DFT results

We ran PET-MAD-S 1.6 (machine-learned potential) on face-centered cubic K and found that its atomic volume is 77 A^3/atom. Experiment gives K (Im-3m) a volume of 71.77 Å³/atom (66 K, diffraction).
We ran r2SCAN on CuCdO2 [#5] and found that its largest atomic magnetic moment is 0.54 μ_B, its μ0M is 0.00 T and its E(lowest non-FM order) − E(FM) is -87 meV per magnetic atom.
When TiSiC2 [P3m1] is calculated with PBEsol, the lowest q = 0 optical phonon frequency ν_opt (minus sign if imaginary) is 200.4 cm-1.
We ran r2SCAN on the (110) facet of B2 YMg [#221] and found that its electron work function is 3.6 eV.
When Ba2CaUO6 [#225] is calculated with r2SCAN, the calculated Kane parameter Ep for the transition across the lowest direct bandgap is 0.00 eV.
We ran r2SCAN on LiNbRu2 [#225] and found that its maximum phonon frequency ω_max at the Gamma point (no NAC) is 454 cm-1, its frequency of the lowest-lying optical mode is 147 cm-1 and its phonon ω_rms is 251 cm-1.
When Ni2ZrAl [Fm-3m] is calculated with r2SCAN, the atomic volume is 14 A^3/atom.
We ran r²SCAN+rVV10 on LaIr3Si2 [P6/mmm] and found that its net magnetization is 0.0 μ_B/atom.
When BaNdMn2O6 [P4/mmm] is calculated with r2SCAN, the calculated density is 6.92 g/cm³, the decomposition energy ΔEd (compound minus competing phases) is 10 meV atom⁻¹ and the density of states at the Fermi level is 0.10 per eV per atom.
We ran r2SCAN on Li3NiH6 [#166] and found that its absolute spin polarisation at the Fermi level is 0.0 %.
When KIn2F7 [#65] is calculated with PBEsol, the net magnetization is 0.0 μ_B/atom.
When the (0001) facet of V2CP MAX phase is calculated with r²SCAN+rVV10, the surface formation energy is 2.4 J/m^2.
We ran r2SCAN on PtAgCu2 [#123] and found that its DOS within ~0.4 eV of EF is 0.289 states/eV per atom.
We ran r2SCAN on Pb2WO5 [#15] and found that its calculated density is 9.61 g/cm³, its decomposition energy ΔEd (compound minus competing phases) is 41 meV atom⁻¹ and its cohesive energy is 5.31 eV/atom.
When WZ AlAs (uniaxially strained by -3.6% along [11-20], zero transverse strain) is calculated with r²SCAN+D4, the strain energy Es is 13.86 meV atom⁻¹ and the σ_uniaxial (tensile > 0) is -5.588 GPa.
We ran HSE06@PBE on CsO3Br [#160] and found that its calculated band gap is 5.5 eV.
We ran PBEsol on cubic ReO3 (+2.4% equibiaxial strain in (001)) (remark: doubtful) and found that its resistivity ρ at 300 K is 7 μΩ-cm. As measured, unstrained ReO3 (Pm-3m) has a resistivity of 9.2 μΩ cm (295 K).
We ran optB88-vdW on cubic K3Bi [#225] and found that its atomic volume is 39 A^3/atom. When K3Bi (P63/mmc) is measured, the volume is 45.17 Å³/atom (diffraction).
We ran HSE06 on Hg(IO3)2 [#143] and found that its calculated direct gap Eg^dir is 4.32 eV.
We ran PET-MAD-S 1.6 (machine-learned potential) on NbRu2Ir [#123] and found that its enthalpy of formation is -0.4 eV/atom.
We ran PBE+D3(BJ) on an isolated sheet of Pt3Se4Te2 [#156] (number of layers: 2) and found that its cleaving energy is 0.8 J/m^2.
When KLiCdS2 [#10] is calculated with r²SCAN+rVV10, the calculated density is 3.24 g/cm³, the decomposition energy ΔEd (compound minus competing phases) is -26 meV atom⁻¹ and the cohesive energy is 3.25 eV/atom.
We ran PBEsol on ScOsSi [P-62m] and found that its calculated density is 9.69 g/cm³ and its density of states at the Fermi level is 0.26 per eV per atom.
We ran PBE on Nd3Ni2B2N3 [I4/mmm] and found that its enthalpy of formation is -1.0 eV/atom.